First-principles data

optB88-vdW run on orthorhombic MgScZr2 (space group Pmm2, No. 25) finished: theoretical bandgap energy = 0.0 eV
HSE06 hybrid DFT run on Sr2CuF7 (space group C2/c) finished: theoretical bandgap energy = 2.9 eV
PBEsol+DMFT run on tetragonal Ca2TcO4 (space group I4/mmm, No. 139) finished: theoretical bandgap energy = 0.0 eV
HSE06 hybrid DFT run on orthorhombic KAuS5 (space group Ibam, No. 72) finished: theoretical bandgap energy = 2.6 eV
HSE06 hybrid DFT run on tetragonal SrLa2O4 (space group I-42d, No. 122) finished: theoretical bandgap energy = 5.4 eV
r2SCAN meta-GGA run on cubic ScZrPd6 (space group Fm-3m, No. 225) finished: theoretical bandgap energy = 0.0 eV
HSE06 hybrid DFT run on orthorhombic SrScAgSeTe2 (space group Cmcm, No. 63) finished: theoretical bandgap energy = 1.3 eV
HSE06 with spin-orbit coupling run on orthorhombic K5NaHg3PbSn2 (space group Amm2, No. 38) finished: theoretical bandgap energy = 0.2 eV
HSE06 hybrid DFT run on Ru2CrSi (space group P4/mmm) finished: theoretical bandgap energy = 0.0 eV
HSE06 hybrid DFT run on triclinic NiHf15O32 (space group P1, No. 1) finished: theoretical bandgap energy = 2.4 eV
HSE06 hybrid DFT run on PbAu2F8 (space group I422) finished: theoretical bandgap energy = 3.6 eV
r2SCAN+rVV10 run on trigonal ZnMnB4C16N16 (space group P-3m1, No. 164) finished: theoretical bandgap energy = 2.6 eV
HSE06 hybrid DFT run on 3R-molybdenum disulfide finished: theoretical bandgap energy = 1.4 eV
MN15 run on triclinic ordered In0.25Al0.5Ga0.25As0.25P0.25Sb0.5 (space group P1, No. 1), SL with (m, n) = (1, 1) finished: theoretical bandgap energy = 2.8 eV
DD-r2SCANH with spin-orbit coupling run on chalcopyrite MgSiAs2 (space group I-42d) finished: theoretical bandgap energy = 2.0 eV; vs experimental value: band gap = 1.83 eV
HSE06 hybrid DFT run on rhombohedral ordered Cd0.4Hg0.4Zn0.2S (space group R3m, No. 160) finished: theoretical bandgap energy = 1.2 eV